orthorhombic intermetallic TiNb₂Bi (No. 63) by r2SCAN -> energy above the ground-state hull 19 meV atom⁻¹, cohesive energy 5.08 eV per atom, density of states at the Fermi level 0.77 per eV per atom, bare Sommerfeld coefficient 7.28 mJ/(mol K²), ρ 9.16 g/cm3, energy of formation including the spin-orbit interaction -0.095 eV per atom
monoclinic intermetallic YMn₂Pd₈ (No. 12) by r2SCAN -> energy above the ground-state hull 48 meV atom⁻¹, cohesive energy 4.47 eV per atom, density of states at the Fermi level 0.32 per eV per atom, bare Sommerfeld coefficient 8.4 mJ/(mol K²), ρ 10.03 g/cm3
rhombohedral AgBiTe₂ (silver bismuth telluride) (No. 166) by PET-OMAD-S (machine-learned potential) -> minimum optical phonon frequency ω_min at the Γ point (imaginary modes negative) 65.16 cm⁻¹, average linear CTE at room temperature 23.92 ppm/°C, mean Gruneisen parameter ⟨γ⟩ (300 K) 2.476, CP(T = 300 K) 103.80 J/(mol K), entropy S at T = 298.15 K 209.00 J/(mol K); vs measured: AgBiTe2 (phase not stated): linear thermal expansion coefficient = 20 10⁻⁶/K (above 120 C, intermediate phase)
orthorhombic intermetallic Sc₆MgRh₅ (No. 71) by r2SCAN -> energy above the ground-state hull 29 meV atom⁻¹, cohesive energy 5.30 eV per atom, density of states at the Fermi level 0.44 per eV per atom, bare Sommerfeld coefficient 12.5 mJ/(mol K²), ρ 6.49 g/cm3
orthorhombic intermetallic SrIrZn₂ (No. 63) by r2SCAN -> energy above the ground-state hull 25 meV atom⁻¹, cohesive energy 3.32 eV per atom, density of states at the Fermi level 0.55 per eV per atom, bare Sommerfeld coefficient 5.16 mJ/(mol K²), ρ 7.98 g/cm3, energy of formation including the spin-orbit interaction -0.336 eV per atom
orthorhombic RbBeF₃ (rubidium beryllium fluoride) (No. 19) by r2SCAN -> CV,m at 50 K 33.5 J/(mol K), CV,m at 100 K 56.5 J/(mol K), CV,m at 200 K 82.5 J/(mol K), CV,m at 298 K 96.5 J/(mol K), CV,m at 600 K 115.0 J/(mol K), CV,m at 1000 K 121.0 J/(mol K)
monoclinic intermetallic Ti₄Ni₃Rh₂ (No. 12) by r2SCAN -> energy above the ground-state hull 95 meV atom⁻¹, cohesive energy 5.36 eV per atom, density of states at the Fermi level 0.80 per eV per atom, bare Sommerfeld coefficient 17.10 mJ/(mol K²), ρ 7.79 g/cm3
Cu₃Sn with 15 of 30 Cu atoms replaced by Au and 2 of 10 Sn atoms by In by r2SCAN (remark: it fails the test of stability) -> relative volume change upon formation from the pure elements -5.29 %, formation enthalpy -0.0436 eV/atom, ΔE vs. competing phases 0.080 eV/atom
tetragonal intermetallic Nb₂VMo₃ (No. 123) by r2SCAN -> energy above the ground-state hull 29 meV atom⁻¹, cohesive energy 5.84 eV per atom, density of states at the Fermi level 0.61 per eV per atom, bare Sommerfeld coefficient 8.70 mJ/(mol K²), ρ 9.13 g/cm3
NaCl-type InP by PBEsol -> average linear CTE at room temperature 17.75 ppm/°C, mean Gruneisen parameter ⟨γ⟩ (300 K) 2.275, CP(T = 300 K) 50.14 J/(mol K), entropy S at T = 298.15 K 74.18 J/(mol K); vs measured: InP (F-43m): linear thermal expansion coefficient = 4.75 10⁻⁶/K (288 to 923 K), Grüneisen parameter = 0.6 (high-temperature value, thermal expansion), heat capacity = 45.4 J/(mol K) (298 K), standard entropy = 59.8 J/(mol K) (298.15 K, evaluated compilation)
orthorhombic intermetallic Pd₂Tl (No. 62) by r2SCAN -> energy above the ground-state hull 21 meV atom⁻¹, cohesive energy 3.67 eV per atom, density of states at the Fermi level 0.42 per eV per atom, bare Sommerfeld coefficient 2.94 mJ/(mol K²), ρ 13.3 g/cm3, energy of formation including the spin-orbit interaction -0.247 eV per atom
orthorhombic intermetallic Y₃MgRh₃Zn₂ (No. 38) by r2SCAN -> energy above the ground-state hull 10 meV atom⁻¹, cohesive energy 4.42 eV per atom, density of states at the Fermi level 0.47 per eV per atom, bare Sommerfeld coefficient 10.08 mJ/(mol K²), ρ 6.98 g/cm3
monoclinic RuGaC (ruthenium gallium carbide) (No. 11) by PBEsol+DMFT -> Sommerfeld coefficient 3.327 mJ/(mol K²)
Mn3As2 (C2/m) by r2SCAN -> energy above the ground-state hull 31 meV atom⁻¹, cohesive energy 3.48 eV per atom, density of states at the Fermi level 0.30 per eV per atom, bare Sommerfeld coefficient 3.50 mJ/(mol K²), ρ 6.12 g/cm3
monoclinic intermetallic Zr₃Fe (No. 12) by r2SCAN -> vibrational entropy at 50 K 15.2 J/(mol K), vibrational entropy at 100 K 52.4 J/(mol K), vibrational entropy at 200 K 110.0 J/(mol K), vibrational entropy at 298 K 147.6 J/(mol K), vibrational entropy at 600 K 216.0 J/(mol K), vibrational entropy at 1000 K 266.4 J/(mol K)
zinc-blende MgSe (No. 216) by r2SCAN -> average linear CTE at room temperature 5.785 ppm/°C, mean Gruneisen parameter ⟨γ⟩ (300 K) 0.603, CP(T = 300 K) 45.96 J/(mol K), entropy S at T = 298.15 K 63.88 J/(mol K); vs measured: MgSe (phase not stated): standard entropy = 62.8 J/(mol K) (298 K); MgSe (rock salt, Fm-3m): heat capacity = 47.98 J/(mol K) (298 K)
ScMgZrZn (P4mm) by r2SCAN -> energy above the ground-state hull 55 meV atom⁻¹, cohesive energy 3.39 eV per atom, density of states at the Fermi level 0.51 per eV per atom, bare Sommerfeld coefficient 4.80 mJ/(mol K²), ρ 4.57 g/cm3
monoclinic intermetallic Sc₃Ir₂Ga₄ (No. 12) by r2SCAN -> energy above the ground-state hull 33 meV atom⁻¹, cohesive energy 5.05 eV per atom, density of states at the Fermi level 0.43 per eV per atom, bare Sommerfeld coefficient 9.18 mJ/(mol K²), ρ 8.65 g/cm3, energy of formation including the spin-orbit interaction -0.863 eV per atom
La2Rh3Au4 (Fmmm) by r2SCAN -> energy above the ground-state hull 0.0 meV atom⁻¹, cohesive energy 4.84 eV per atom, density of states at the Fermi level 0.58 per eV per atom, bare Sommerfeld coefficient 12.24 mJ/(mol K²), ρ 12.95 g/cm3, energy of formation including the spin-orbit interaction -0.642 eV per atom
tetragonal Nb₂MnFeIr₂Al₂ (No. 115), (001) biaxial strain, ε = +0.75% by PBEsol+DMFT -> Sommerfeld coefficient 36.504 mJ/(mol K²)
triclinic AgH₃C₅O₃S (No. 2) by r2SCAN -> vibrational entropy at 50 K 29 J/(mol K), vibrational entropy at 100 K 65 J/(mol K), vibrational entropy at 200 K 127 J/(mol K), vibrational entropy at 298 K 181 J/(mol K), vibrational entropy at 600 K 313 J/(mol K), vibrational entropy at 1000 K 442 J/(mol K)
monoclinic MnRuAs₂P₂ (No. 10), 1/1 SL by PBEsol+DMFT -> Sommerfeld coefficient 28.170 mJ/(mol K²)
MoCoNi2 (P4/mmm) by PBEsol+DMFT -> Sommerfeld coefficient 20.252 mJ/(mol K²)
monoclinic intermetallic La₂Ni₂Cu₃ (No. 12) by r2SCAN -> energy above the ground-state hull 28 meV atom⁻¹, cohesive energy 4.32 eV per atom, density of states at the Fermi level 0.56 per eV per atom, bare Sommerfeld coefficient 9.31 mJ/(mol K²), ρ 7.30 g/cm3